Crystal	Symmetry	measured	Functional	Result
monoclinic sodium antimony disulfide	-	optical gap 1.73 eV (at room temperature, by diffuse reflectance, on a powder)	rev-vdW-DF2	calculated band-gap energy 0.67 eV
MgGeN2	R3m	MgGeN2 (Pna21): density 4.41 g/cm³ (X-ray density, X-ray powder diffraction)	DFT (PBEsol)	volumetric mass density 4.332 g/cm3; avg. NN distance rNN 1.877 Å; lattice parameter along the a axis 3.199 Å; unit-cell edge length c 16.21 Å; average of the 4 shortest interatomic distances from the Mg site 2.030 Å
CuSeS	Pca2₁, no. 29	-	r2SCAN meta-GGA	lowest plasma energy ħω_p over all polarisations 3.94 eV; integrated solar absorptance A_sol of an optically flat surface 56 %; Q_LSP (−ε′/ε″) at 633 nm 0.00; reflectance R at λ = 633 nm 11 %
Sr3P14	P21/c	-	HSE06 hybrid DFT	calculated band-gap energy 2.45 eV